{"compound": "Co3Rh2Ga8", "space_group": "Cmmm", "method": "r²SCAN", "average Co Bader charge [e]": -0.45, "average Rh Bader charge [e]": -0.92, "average Ga Bader charge [e]": 0.40}
{"compound": "tetragonal YNi2P2", "space_group": "I4/mmm, no. 139", "method": "PBEsol+DMFT at 600 K with a fixed double counting", "proportion of states on the magnetic ions at the poorer edge of the DMFT band gap, defined as 0 if the gap is absent or set by a broad band [%]": 0.00}
{"compound": "cubic PtPS", "space_group": "P2_13, no. 198", "method": "r²SCAN", "CIE L*": 60, "a* value": -11, "b*": -11, "chroma (C*_ab)": 16}
{"compound": "tetragonal VO2", "space_group": "I4/m, no. 87", "method": "r2SCAN+U", "vib. free energy (50 K) [meV/atom]": 76, "vib. free energy (100 K) [meV/atom]": 75, "vib. free energy (200 K) [meV/atom]": 69, "vib. free energy (298 K) [meV/atom]": 57, "vib. free energy (600 K) [meV/atom]": -16, "vib. free energy (1000 K) [meV/atom]": -166}
{"compound": "ZnSe2O5", "space_group": "Pbcn", "system": "C on O's site, site 4c at 0 0.43 0.25, in equilibrium with the phases into which the crystal would decompose", "method": "r2SCAN with HSE06 band edges", "remark": "further charges may be stable", "defect formation energy of the +2 charge state for E_F at the valence band edge [eV]": 2.60, "defect formation energy of the +1 charge state for E_F at the valence band edge [eV]": 4.02, "defect formation energy of the 0 charge state for E_F at the valence band edge [eV]": 6.32, "defect formation energy of the -1 charge state for E_F at the valence band edge [eV]": 8.87}
{"compound": "triclinic C24H20Cl2N4", "space_group": "P-1, no. 2", "method": "r2SCAN+rVV10", "C 2p PDOS per atom integrated over occupied states": 2.7, "normalized first moment of the occupied C 2p projected density of states about the VBM [eV]": -4.95, "H 1s PDOS per atom integrated over occupied states": 0.7, "normalized first moment of the occupied H 1s projected density of states about the VBM [eV]": -5.41, "N 2p PDOS per atom integrated over occupied states": 3.5, "normalized first moment of the occupied N 2p projected density of states about the VBM [eV]": -3.28}
{"compound": "C54 TiGe2", "system": "(0 1 0) surface, outermost layer Ge, subsurface Ti", "method": "r²SCAN", "E_surf [J m-2]": 1.31}
{"compound": "Ge3(PO4)F3", "space_group": "P1", "method": "r²SCAN", "max. EO coefficient r_ij [pm/V]": 4.99, "(n³r)_max [pm/V]": 24.6, "highest n³r normalized by the relative permittivity in the field direction [pm/V]": 3.06}
{"compound": "orthorhombic ordered Hf0.75Zr0.25N", "space_group": "Cmmm, no. 65", "method": "GGA-PBEsol", "density of states N(E) averaged over approximately E_F ± 0.2 eV [states/eV per atom]": 0.314, "Voigt–Reuss–Hill shear modulus [GPa]": 166.2, "Young's modulus (Voigt–Reuss–Hill average) [GPa]": 416.2, "isotropic Poisson ratio (VRH)": 0.252, "polycrystalline P-wave velocity [km/s]": 6.381, "S-wave velocity of the polycrystalline material [km/s]": 3.673}
{"compound": "monoclinic Hf2AlGe", "space_group": "P2_1/m, no. 11", "method": "r²SCAN", "intraband plasma frequency [eV]": 3.88, "rms Fermi velocity ⟨v_F²⟩^(1/2) [×10⁵ m/s]": 5.00, "ρλ [×10⁻¹⁶ Ω m²]": 17.0, "plasma frequency along the direction where it is lowest [eV]": 2.92, "highest plasma frequency ω_p in any direction [eV]": 5.06, "ρλ along the most favorable axis [×10⁻¹⁶ Ω m²]": 10.1}
{"compound": "triclinic Li2CuPuCl8", "space_group": "P-1, no. 2", "method": "r2SCAN+U+rVV10", "average QTAIM atomic volume of Li [Å^3]": 3.8, "average QTAIM atomic volume of Cu [Å^3]": 11.1, "average QTAIM atomic volume of Pu [Å^3]": 17.8, "average QTAIM atomic volume of Cl [Å^3]": 29.7}
{"compound": "2H-InAgO2", "method": "PET-MAD-S 1.6 (machine-learned potential)", "volume [Å3/atom]": 14.7, "observed": "InAgO2 (R-3m): volume 14.63 Å³/atom (diffraction)"}